First-principles data

Q: What does DFT-r2SCAN give for Ca2Rh3ZnGe4 [P-4m2]?
A: The real part of the dielectric function at 633 nm is -7.6 and the imaginary relative permittivity (2nk) at 633 nm is 8.4.

Task: estimate the r²SCAN+rVV10 result for Ce2SeCl2F2 [R-3m, No. 166].
Answer: number of electrons in occupied 5d states per Ce atom 1.2, VBM-referenced center of mass of the occupied Ce 5d partial DOS -4.51 eV, number of electrons in occupied 4f states per Ce atom 1.2, VBM-referenced center of mass of the occupied Ce 4f partial DOS -0.26 eV, number of electrons in occupied 4p states per Se atom 4.7 and VBM-referenced center of mass of the occupied Se 4p partial DOS -2.30 eV

Q: What does PET-OMat-S (machine-learned potential) give for Li2EuGeS4 [I-42m] (+0.75% biaxial strain in the (100) plane)?
A: The strain energy is 0.578 meV atom⁻¹ and the mean biaxial stress (tension positive) is 0.578 GPa.

Task: estimate the r²SCAN+rVV10 result for ScAl3C3(0001) [P63/mmc] on a ZrSe2(0001) [P-3m1] substrate.
Answer: work of separation W_sep 1.38 J/m^2 and closest atomic contact across the interface 2.85 angstrom

Task: estimate the r²SCAN with spin–orbit coupling result for beta-calcium pentafluoroaluminate.
Answer: spin splitting of the valence band 0.00 meV, valence-band spin-splitting strength αv 0.00 eV Å, SOC-induced conduction-band spin splitting 0.00 meV and spin-splitting strength α in the conduction band 0.00 eV Å

Task: estimate the DFT-r2SCAN result for Sc6Ag5Al [Cmmm, No. 65].
Answer: bare intraband plasma frequency ħω_p 3.44 eV, smallest principal value of unscreened ħω_p 3.16 eV, lowest plasmon energy ħω_pl 11.49 eV, plasmonic figure of merit −ε′/ε″ at 633 nm 0.19, solar absorptance of an opaque sample 44 % and T_lum (film thickness 10 nm) 43 %

Q: What does DFT-r2SCAN give for BaRhCu2 [R3m]?
A: The bare intraband plasma frequency ħω_p is 4.28 eV, the smallest principal value of unscreened ħω_p is 2.34 eV, the lowest plasmon energy ħω_pl is 6.37 eV, the solar absorptance of an opaque sample is 47 %, the T_lum (film thickness 10 nm) is 30 % and the spectral extent of optical hyperbolicity is 0.00 eV.

Task: estimate the PET-MAD-S 1.6 (machine-learned potential) result for In2AlN2As [Cm, No. 8].
Answer: frequency of the lowest Γ-point optical mode (negative values denote imaginary frequencies) 82.34 cm^-1

Q: What does DFT-HSE06 give for MnFe2Sb2(PO4)6 [R-3, No. 148]?
A: The max abs(m) in Mn atomic spheres is 4.44 μ_B and the max abs(m) in Fe atomic spheres is 4.08 μ_B.

Q: What does evGW@r²SCAN give for NaAgF2 [P21/m, No. 11] (uniaxially strained by +2% along [100])?
A: The calculated E_gap is 4.39 eV.

Q: What does DFT (LDA) give for PbZnSeTe [Cc, No. 9]?
A: The atomic volume is 27.6 Å³/atom.

Task: estimate the r²SCAN+rVV10 result for La6CoAs2 [Pmc21, No. 26].
Answer: enthalpy of formation -0.76 eV per atom

Q: What does DFT-r2SCAN give for Gd2Te4O11 [C2/c, No. 15]?
A: The electron density-of-states effective mass is 4.0 m₀, the Nc at 300 K is 2e+20 cm^-3, the CB1–CB2 separation within the CBM spin channel is 0.00 eV, the effective mass of holes is 2.3 m₀, the mdh* is 2.5 m₀ and the valence band effective density of states Nv at 300 K is 1e+20 cm^-3.

Q: What does r²SCAN+rVV10 give for CaF2(111) [Fm-3m] on a PrNbO4(22-1) [C2/c] substrate?
A: The work of separation W_sep is 1.71 J/m^2, the closest atomic contact across the interface is 2.35 angstrom and the interfacial dipole shift is -0.696 eV.

Task: estimate the DFT-r2SCAN result for LaIrC [P42/mmc].
Answer: number of electrons in occupied 2p states per C atom 3.3 and DOS-weighted average of E − EF over occupied C 2p states -3.54 eV

Task: estimate the DFT-r2SCAN result for HgGaPaO5 [C2/c, No. 15].
Answer: enthalpy of formation -2.35 eV per atom

Q: What does DFT-r2SCAN give for Hf2Pd2Ga3 [C2/m, No. 12]?
A: The colour parameter L* is 80, the colour parameter a* is -2, the CIELAB b* is 3 and the CIELAB chroma C* is 3.

Task: estimate the v2-sregTM result for TaVIr2 [P4/mmm, No. 123] (P4/mmm configuration, 100% heteroatomic pairs).
Answer: DOS near EF (about ±0.4 eV) 0.962 states/eV per atom

Q: What does DFT-PBEsol give for ErAl2Si2 [P-3m1] (remark: 4f levels left out)?
A: The calculated E_gap is 0.00 eV.

Task: estimate the DFT-r2SCAN result for Fe2Rh [Cmcm, No. 63].
Answer: DOS at EF 0.39 per eV per atom

Q: What does DFT-r2SCAN give for Y3PdPt8 [R3m, No. 160]?
A: The colour parameter L* is 81, the colour parameter a* is -1, the CIELAB b* is 0.00 and the CIELAB chroma C* is 1.

Task: estimate the DFT-r2SCAN result for interstitial O in Nb2FeB2 [P4/mbm].
Answer: binding energy of a single interstitial O atom 1.81 eV, relaxation volume Ω_rel of an interstitial oxygen atom 4.2 Å^3 and change in total magnetic moment of the cell on adding one O atom 0.52 μ_B

Q: What does DFT-HSE06 give for RbAgFe2Br8 [P-3, No. 147]?
A: The calculated E_gap is 2.45 eV.

Task: estimate the r²SCAN+U+rVV10 result for Mg3VBr8 [R-3m].
Answer: ΔE_hull 0.0 meV atom⁻¹ and calculated density 4.00 g cm⁻³

Q: What does r²SCAN+rVV10 give for NaSnI3 [Cmc21]?
A: The frequency of the lowest Γ-point optical mode (negative values denote imaginary frequencies) is 25.79 cm^-1.

Task: estimate the DFT-HSE06 result for EuLuCuS3 [Cmcm, No. 63].
Answer: calculated min. direct gap 1.59 eV

Task: estimate the r²SCAN+rVV10 and r²SCAN result for Cs3BiSe3 [P213, No. 198].
Answer: elastic stiffness C11 22.2 GPa, elastic stiffness C12 7.4 GPa and elastic stiffness C44 5.1 GPa

Q: What does DFT-r2SCAN give for ScCu8Ga3 [P3m1, No. 156]?
A: The average Sc Bader charge is 1.59 e, the average Cu Bader charge is -0.25 e and the average Ga Bader charge is 0.13 e.

Task: estimate the r²SCAN+rVV10 result for Ba8PdPt3 [R-3m, No. 166].
Answer: ρλ along the worst axis 40.0 ×10⁻¹⁶ Ω m²

Task: estimate the r²SCAN+rVV10 result for BaSr2Zn2Ga2 [R-3m, No. 166].
Answer: number of electrons in occupied 4p states per Ga atom 3.5 and DOS-weighted average of E − EF over occupied Ga 4p states -1.45 eV

Q: What does DFT-r2SCAN give for Sr3Ca3Pd4 [Amm2]?
A: The enthalpy of formation is -0.52 eV per atom.

In experiments on unstrained SiC (51-layer polytype, R3m), the volume is 10.34 Å³/atom (diffraction).
Task: estimate the non-SCC DFTB (tight binding) result for silicon carbide [P3m1, No. 156] (uniaxially strained by +3% along [11-20]).
Answer: atomic volume 10.8 Å³/atom